Calculations on GaZnSc in Imm2 with r²SCAN yield an energy above the hull (EAH) of 43 meV per atom, a cohesive energy per atom of 3.35 eV per atom, a D(E_F) of 0.45 per eV per atom, a bare electronic specific heat coefficient γ of 3.15 mJ/(mol K²) and a mass density of 5.76 g/cc.

With r²SCAN, we obtain for Pt7Ca2 in R-3m an energy above the hull (EAH) of 0.0 meV per atom, a cohesive energy per atom of 5.63 eV per atom, a D(E_F) of 0.45 per eV per atom, a bare electronic specific heat coefficient γ of 9.54 mJ/(mol K²), a mass density of 14.58 g/cc and a DFT+SOC formation energy of -0.721 eV per atom.

Calculations on Pt7Eu3B2 in R-3m with r²SCAN yield an energy above the hull (EAH) of 0.0 meV per atom, a cohesive energy per atom of 5.82 eV per atom, a D(E_F) of 0.56 per eV per atom, a bare electronic specific heat coefficient γ of 15.7 mJ/(mol K²), a mass density of 14.99 g/cc and a DFT+SOC formation energy of -0.907 eV per atom.

Calculations on Heusler AlCo2Ti in Fm-3m (biaxially strained by +3.6% in the (001) plane, cell otherwise fixed) with PBEsol+DMFT yield a coefficient of the T-linear term in the electronic heat capacity of 19.948 mJ/(mol K²).

Calculations on Ba3Fe3O8 in Amm2 with r²SCAN+U yield an energy above the hull (EAH) of 62 meV per atom, a D(E_F) of 0.06 per eV per atom, a bare electronic specific heat coefficient γ of 2.0 mJ/(mol K²) and a mass density of 5.87 g/cc.

Calculations on Fe3SiTe2 in P63/mmc with PBEsol+DMFT yield a coefficient of the T-linear term in the electronic heat capacity of 88.20 mJ/(mol K²).

Calculations on AgK2Sb in Cmcm with r²SCAN+rVV10 yield a C_v(50 K) of 57.2 J/(mol K), a C_v(100 K) of 84.0 J/(mol K), a C_v(200 K) of 95.2 J/(mol K), a C_v(298 K) of 97.6 J/(mol K), a C_v(600 K) of 99.2 J/(mol K) and a C_v(1000 K) of 99.6 J/(mol K).

Calculations on Ni3Y2Si5 in Ibam with r²SCAN, harmonic yield a r2SCAN phonon entropy S_ph(298 K) of 246 J/(mol K), a highest Γ-point phonon frequency without LO-TO splitting (r2SCAN) of 415 cm^-1, a wavenumber of the largest imaginary mode at the r²SCAN level (written as negative, 0 if absent) of 0 cm^-1, a r2SCAN frequency of the lowest optical mode at Γ (negative values denote imaginary frequencies) of 108 cm^-1, a r2SCAN phonon frequency averaged over all modes of 245 cm^-1 and a zero-point energy (r2SCAN) of 45.6 meV per atom.

Calculations on PtLaAs in I41md with r²SCAN yield an energy above the hull (EAH) of 26 meV per atom, a cohesive energy per atom of 5.61 eV per atom, a D(E_F) of 0.41 per eV per atom, a bare electronic specific heat coefficient γ of 2.94 mJ/(mol K²), a mass density of 9.95 g/cc and a DFT+SOC formation energy of -1.429 eV per atom.

Calculations on K2MgRh2O6 in R-3 with r²SCAN yield an energy above the hull (EAH) of 48 meV per atom, a cohesive energy per atom of 4.35 eV per atom, a D(E_F) of 0.41 per eV per atom, a bare electronic specific heat coefficient γ of 10.7 mJ/(mol K²) and a mass density of 4.53 g/cc.

Calculations on K3Mo2O7Br in P63/mmc with r²SCAN yield a vib. entropy (50 K) of 69 J/(mol K), a vib. entropy (100 K) of 168 J/(mol K), a vib. entropy (200 K) of 312 J/(mol K), a vib. entropy (298 K) of 411 J/(mol K), a vib. entropy (600 K) of 610 J/(mol K) and a vib. entropy (1000 K) of 767 J/(mol K).

With r²SCAN, we obtain for Nb2CaO6 in C2/m a C_v(50 K) of 23.4 J/(mol K), a C_v(100 K) of 72.0 J/(mol K), a C_v(200 K) of 135.9 J/(mol K), a C_v(298 K) of 169.2 J/(mol K), a C_v(600 K) of 206.1 J/(mol K) and a C_v(1000 K) of 217.8 J/(mol K). In the lab, Nb2CaO6 (Pbcn) shows a heat capacity of 171.8 J/(mol K) (298.15 K).

With r²SCAN, we obtain for ZrB12 in Fm-3m a Δ_SC of 0.81 meV, a relative variation of the superconducting energy gap Δ of 11 %, a London length λ_L of 39 nm, a coherence length of 180 nm, an electronic specific heat coefficient γ including electron-phonon enhancement of 4.9 mJ/(K² mol of formula units) and a density of states at the Fermi level for both spins of 0.09 per eV per atom. When ZrB12 (Fm-3m) is measured, the Sommerfeld coefficient is 4.4 mJ/(mol K²) (at low temperatures, from the heat capacity, on a single crystal).

With r²SCAN+rVV10, we obtain for Ba3SnN in P63/mmc an energy above the hull (EAH) of 13 meV per atom, a cohesive energy per atom of 3.77 eV per atom, a D(E_F) of 0.65 per eV per atom, a bare electronic specific heat coefficient γ of 7.65 mJ/(mol K²), a mass density of 5.37 g/cc and a DFT+SOC formation energy of -0.785 eV per atom.

With r²SCAN+rVV10, we obtain for GdSI in Pmmn a vib. entropy (50 K) of 25.2 J/(mol K), a vib. entropy (100 K) of 55.2 J/(mol K), a vib. entropy (200 K) of 97.5 J/(mol K), a vib. entropy (298 K) of 125.4 J/(mol K), a vib. entropy (600 K) of 176.4 J/(mol K) and a vib. entropy (1000 K) of 214.2 J/(mol K).

Calculations on Al4CuNi2 in R-3m with r²SCAN yield an energy above the hull (EAH) of 49 meV per atom, a cohesive energy per atom of 4.43 eV per atom, a D(E_F) of 0.33 per eV per atom, a bare electronic specific heat coefficient γ of 5.46 mJ/(mol K²) and a mass density of 5.15 g/cc.